As measured, ZnSb2O6 (P42/mnm) has a volume of 11.19 Å³/atom (diffraction). Within revPBE+D3, trirutile ZnSb2O6 is found to have an atomic volume of 11.6 A^3/atom. Within DFT-r2SCAN, Ca2PtAuN [P4/mmm] is found to have a nearest-neighbour Pt–N distance of 1.93 Å, a nearest-neighbour Ca–N distance of 2.50 Å and a nearest-neighbour Ca–Au distance of 3.15 Å. Yb2C3N6 [R-3c] was studied in r2SCAN shifted to the HSE06 gap, where its ordinary refractive index at 589 nm equals 1.83 and its real part of the refractive index for E ∥ c at 589 nm equals 2.46. Within DFT-r2SCAN, NbN [I41md] is found to have an energy separation between the two highest valence bands of 0.35 eV. ordered RaSe0.25S0.75 [Cmmm] was studied in r2SCAN+rVV10 shifted to the HSE06 gap, where its RI (long-wavelength limit) equals 2.11, its electronic dielectric constant equals 4.43, its optical constant n at 589 nm equals 2.20, its birefringence in the long-wavelength limit equals 0.001, its 589 nm birefringence equals 0.001 and its Abbe number equals 14. Sn4Au3Sr2Ge [P-4m2] was studied in DFT-r2SCAN, where its plasma energy equals 3.31 eV, its √⟨v_F²⟩ equals 5.86 ×10⁵ m/s, its ρ0λ product equals 28.7 ×10⁻¹⁶ Ω m², its lowest Drude plasma frequency equals 2.11 eV, its largest principal plasma frequency equals 3.77 eV and its product of bulk resistivity and mean free path (ρ0λ) along the optimal axis equals 22.8 ×10⁻¹⁶ Ω m². single-layer WSi2N4 on a Re(0001) electrode was studied in r2SCAN+rVV10, where its unrelaxed separation energy per unit area equals 0.500 J m-2, its interfacial separation d_int equals 3.18 Å, its contact work function equals 5.04 eV and its change in vacuum level upon adsorption of the 2D material equals -1.28 eV. When V2Ba3O8 (R-3m) is measured, the optical gap is 4.0 eV (rhombohedral, fundamental absorption boundary, optical absorption) and the optical gap is 3.57 eV (powder, diffuse reflectance edge). Within DFT-HSE06, V2Ba3O8 [R-3m] is found to have a calculated direct band gap of 5.55 eV and a calculated band gap including spin-orbit coupling of 5.37 eV. Within DFT-r2SCAN, GaInScCa [P4mm] is found to have a color coordinate L* of 81, a colour parameter a* of -3, a b* coordinate in CIELAB colour space of 2 and a chroma in the CIE L*a*b* colour space of 4. Lu2CS [P63/mmc] was studied in DFT-HSE06, where its formation energy from the elements equals -1.47 eV per atom. TlNd(SeO4)2 [C2/m] was studied in DFT-r2SCAN (remark: 4f levels left out), where its energy above hull (E_hull) equals 1 meV per atom, its volumetric mass density equals 4.63 g/cm3 and its SOC-corrected formation energy equals -1.435 eV per atom. Within r2SCAN+U, TaMnBaO5 [P-1] is found to have a calculated direct band gap of 1.28 eV.